- potassium yttrium thallium iodide (K2YTlI6) [R3, rhombohedral]: DFT-PBEsol elastic Debye temperature 86.98 K
- Cd3Mg2SeTe4 [R3m, rhombohedral]: DFT-PBEsol (remark: doubtful) mean electronic relative permittivity 7.399, long-wavelength refractive index (mean over directions) 2.720
- Ni-Pt compound Ni3Pt7 [C2/m, monoclinic]: DFT-r2SCAN sizes of spin moments (with spin-orbit coupling, Ni) 0.99 μB, sizes of spin moments (with spin-orbit coupling, Pt) 0.27 μB, net spin moment (with spin-orbit coupling) 4.59 μB per formula unit
- glassy IGTO (Sn:Ga:In = 58:35:7): r²SCAN+rVV10 (remark: a learned potential made the glass) electronic dielectric constant 4.08, static dielectric constant 13.3
- Y-Co compound Y2Co7 [R-3m, rhombohedral], (10-11)-oriented surface, Y-terminated, with Co beneath: DFT-r2SCAN work function 2.95 eV
- palladium platinum boride (PdPtB) [Pmn21, orthorhombic]: DFT-r2SCAN (remark: metallic, and in good metals electrons carry most of the heat) bulk over shear modulus 4.48, longitudinal sound speed 4.50 km/s, transverse sound speed 1.87 km/s, mean sound speed 2.11 km/s, Debye temperature 268 K, minimum lattice thermal conductivity 0.83 W/(m K)
- Mg4Pd5Au [P4/mmm]: DFT-r2SCAN formation energy -0.62 eV per atom
- fluorite-type platinum dialuminide [Fm-3m, cubic]: r²SCAN+SOC formation energy -0.96 eV per atom; vs lab value: formation enthalpy -252 kJ/mol (quoted from the de Boer and Pretorius compilations)
- Sc-Rh-In-Al compound ScRhInAl4 [P4/mmm, tetragonal]: DFT-r2SCAN bulk modulus 105 GPa
- lithium ytterbium aluminum chloride (LiYbAlCl6) [P-31c, trigonal]: DFT-r2SCAN nearest neighbours (Al–Cl) 2.34 Å, nearest neighbours (Li–Cl) 2.52 Å, nearest neighbours (Yb–Cl) 2.76 Å
- AlCuP2S6 [R3, rhombohedral]: r²SCAN+rVV10 and r²SCAN (remark: signs depend on the cell's orientation) piezoelectric strain coefficient (d11) 1.5 pC/N, piezoelectric strain coefficient (d14) -1.2 pC/N, piezoelectric strain coefficient (d15) 7.0 pC/N, piezoelectric strain coefficient (d22) -0.8 pC/N, piezoelectric strain coefficient (d31) -0.4 pC/N, piezoelectric strain coefficient (d33) 2.9 pC/N
- Ba-Mg-Bi compound Ba2MgBi2 [Cmc21, orthorhombic], vanadium-on-magnesium substitution: r²SCAN+rVV10 with HSE06 band edges emission width at 300 K (electron capture at charge +1) 0.25 eV
- indium molybdenum oxide (In2MoO6) [P321, trigonal]: DFT-r2SCAN formation energy -1.93 eV per atom
- Sr2(NO3)(OH)3 [P-62m], F on O's site, site 3f at 0.81 0 0: r²SCAN with HSE06 band edges zero phonon line (electron capture at charge 0) 1.91 eV, relaxation energy (electron capture at charge 0) 1.38 eV, mean phonon energy (electron capture at charge 0) 123 meV, lower bound on the Huang Rhys factor (electron capture at charge 0) 11.2, classical barrier to nonradiative capture (electron capture at charge 0) 0.05 eV
- MgCdTe2 [P3m1], F on Te's site, site 1b at 1/3 2/3 0.12: DFT-HSE06 transition level above valence band (+1/-1) 1.76 eV, transition level below conduction band (+1/-1) 0.47 eV
- Ti-W-Pt-Cu compound TiWPtCu [Pmmm, orthorhombic]: DFT-r2SCAN density of states within about 0.2 eV of the Fermi level 0.694 states/eV per atom, mean Fermi velocity 4.357 10⁵ m/s, Drude plasma energy (mean over directions) 5.816 eV, resistivity times mean free path, ρλ (mean over directions) 8.541 10⁻¹⁶ Ω m²
- Mn-Sn compound MnSn [P213, cubic]: PBEsol+DMFT calculated band gap 0.00 eV
- titanite (calcium titanosilicate) [C2/c, monoclinic], point defect Si_Ti, growth conditions most conducive to defect formation: r²SCAN with HSE06 band edges formation energy with Fermi level at valence band top (charge +3) -1.97 eV
- silver nickel chloride (AgNi2Cl6) [P-31m, trigonal]: DFT-HSE06 calculated gap of one spin 3.95 eV
- Sr3GeO [Imma]: DFT-PBEsol formation energy -1.48 eV per atom
- ZrTe2 [R-3m], sheet, 2 layers: r²SCAN+D3(BJ)-ATM+SOC density of states within about 0.2 eV of the Fermi level 0.236 states/eV per atom
- Na3VO4 [I-42m]: LDA+U lowest optical phonon at the zone centre (negative if imaginary) 136.6 cm⁻¹, mean electronic relative permittivity 2.751, long-wavelength refractive index (mean over directions) 1.659, birefringence (extraordinary less ordinary index) -0.003
- barium cobalt fluoride (BaCoF5) [C2/m, monoclinic]: r²SCAN+U hole mass (at 25° from [101]) 5.5 m_e, hole mass (at 2° from [10−1]) 34 m_e, hole mass (along b) 39 m_e
- Ba-Ag-In compound BaAg2In2 [Pnma, orthorhombic]: DFT-r2SCAN electrons per atom (filled shells, Ba 5p) 6.0, band centre from the Fermi level (filled shells, Ba 5p) -13.85 eV, electrons per atom (filled shells, Ag 4d) 9.8, band centre from the Fermi level (filled shells, Ag 4d) -4.99 eV, electrons per atom (filled shells, In 5s) 1.4, band centre from the Fermi level (filled shells, In 5s) -5.28 eV